{"formula": "MgCdZnSe3", "sg": "No. 186", "case": "at 1.5 GPa", "xc": "HSE06", "theoretical smallest direct gap [eV]": 2.206, "median energy of the optical transitions [eV]": 6.803}
{"formula": "AlBN2", "sg": "No. 31", "case": "at 4 GPa", "xc": "LAK", "theoretical smallest direct gap [eV]": 5.595}
{"formula": "C7H10O5", "sg": "No. 4", "xc": "LDA", "theoretical smallest direct gap [eV]": 4.332}
{"formula": "sodium pyrosilicate (Na6Si2O7)", "sg": "No. 13", "xc": "optB88-vdW", "theoretical smallest direct gap [eV]": 3.518}
{"formula": "CdZn3Te4", "sg": "No. 115", "case": "biaxial ε∥ = +1.6%, (001) plane", "xc": "MN15-L", "theoretical smallest direct gap [eV]": 1.537}
{"formula": "InAl3As3Sb", "sg": "No. 8", "case": "(010) surface plane, 6.3 Å slab", "xc": "HISS", "theoretical smallest direct gap [eV]": 1.141}
{"formula": "selenium dioxide (SeO2)", "sg": "No. 43", "xc": "Hartree-Fock", "theoretical smallest direct gap [eV]": 12.74}
{"formula": "Ga4NP2As", "sg": "No. 160", "xc": "r2SCAN0", "theoretical smallest direct gap [eV]": 0.474}
{"formula": "lanthanum sulfide (La2S3)", "sg": "No. 12", "case": "(010) surface plane, 18.9 Å slab", "xc": "HSE06", "theoretical smallest direct gap [eV]": 3.115, "observed": "bulk La2S3 (γ, Th3P4-defect structure, I-43d): optical gap = 2.8 eV"}
{"formula": "YMoN3", "sg": "No. 15", "case": "(001) surface plane, 8.6 Å slab", "xc": "HSE06", "theoretical smallest direct gap [eV]": 2.348}
{"formula": "Bi4Al3GaO12", "sg": "P-1", "case": "on the lattice of Y4Al3GaO12", "xc": "r2SCAN+rVV10", "theoretical smallest direct gap [eV]": 3.308}
{"formula": "Al3GaN4", "sg": "No. 156", "xc": "HSE06", "theoretical smallest direct gap [eV]": 4.722, "observed": "Al0.75Ga0.25N (alloy, wurtzite, P63mc): band gap = 5.25 eV (film, 300 K, deep-UV photoluminescence)"}